DFT results

Y2Ni4PdAs3 (P-4m2) | r²SCAN | volume: 15.8 Å³ per atom
KH7C3O3 (C2/m) | r²SCAN+rVV10 and r²SCAN | strongest infrared line: 2267 cm-1 | strongest infrared line's intensity: 5170 km/mol | total infrared intensity: 10923 km/mol | highest polar longitudinal frequency: 2956 cm-1
body-centered cubic elemental sodium | r²SCAN | volume: 37.7 Å³ per atom [experiment: volume 37.98 Å³/atom (78 K, diffraction)]
Pb7Bi4Se13 (C2/m) | B3LYP (remark: it relaxed far from the starting structure) | calculated band gap: 1.59 eV [experiment: band gap 0.29 eV (monoclinic)]
CdNiRhF6 (P-31c) | r²SCAN+U | electrons per atom (filled shells, Cd 4d): 10 | band centre from the valence band top (filled shells, Cd 4d): -8.04 eV | electrons per atom (filled shells, Ni 3d): 8.1 | band centre from the valence band top (filled shells, Ni 3d): -4.09 eV | electrons per atom (filled shells, Rh 4d): 7.5 | band centre from the valence band top (filled shells, Rh 4d): -1.38 eV
CaCoTa2N4 (Cmcm) | r²SCAN | calculated band gap with spin-orbit coupling: 0.00 eV
Rb2SiS3 (C2/m) | evGW0 | calculated band gap: 5.42 eV
CuPbF6 (P-3) | LDA (remark: doubtful: it includes the strain energy of another functional's geometry) | energy relative to the R-3 order: 18.87 meV/atom
FeCoCl3I (P1) | r²SCAN | net magnetic moment: 1.17 μB per atom
C3H9Cl2CuNO2 (P21/c) | HSE06 | sizes of the largest moments within atomic spheres (Cu): 0.72 μB
V3Cr2Ni (P4/mmm) | r²SCAN | site moments (Cr): -1.61 μB | site moments (Ni): 0.41 μB
C6H4Cl2N2NiS (Pmma) | r²SCAN+rVV10 | electron mass (along b): 1.4 m_e | electron mass (along c): 15 m_e | electron mass (along a): 21 m_e
Pb2Sn2Se2STe (Cm) | r²SCAN | formation energy: -0.49 eV per atom
PtRh3 (Pmm2) | GGA-PBEsol | density of states within about 0.2 eV of the Fermi level: 1.822 states/eV per atom | mean Fermi velocity: 3.111 10⁵ m/s | Drude plasma energy (mean over directions): 7.408 eV | resistivity times mean free path, ρλ (mean over directions): 3.921 10⁻¹⁶ Ω m²
SrCuScTe2Se (Cmcm) | r²SCAN+rVV10 (remark: without LO-TO splitting) | highest zone-center phonon frequency: 235 cm⁻¹
YScIn2 (P4/mmm) | r²SCAN | colour CIELAB (L*): 76 | colour CIELAB (a*): -2 | colour CIELAB (b*): -1 | colour CIELAB (C*): 2
BaNiBiAs (P4/nmm) | r²SCAN+rVV10 | permittivity at 633 nm (ε1): -4.6 | permittivity at 633 nm (ε2): 6.3
LaMgRuIn3 (Pmma) | r²SCAN | colour CIELAB (L*): 79 | colour CIELAB (a*): 0.00 | colour CIELAB (b*): 2 | colour CIELAB (C*): 2
PtS4F (P-1) | r²SCAN+SOC | undoped Seebeck coefficient with scattering by density of states (900 K): 351 μV/K
NaTl3Cl6 (P21/c) | r²SCAN+rVV10 | volume: 27.4 Å³ per atom
Ag8Au4Ge (Pm) | r²SCAN | mean Bader basin volume (Ag): 16.7 Å³ | mean Bader basin volume (Au): 19.9 Å³ | mean Bader basin volume (Ge): 16.4 Å³
Rb2Mg3SiAs4 (C222) | r²SCAN (remark: doubtful) | mean electron effective mass: 0.45 electron masses
Lu2MoO6 (C2/c) | r²SCAN | bulk modulus: 138 GPa
CdPt2Si2 (C2/m) | PET-OMAD-S (machine-learned potential) | formation energy: -0.52 eV per atom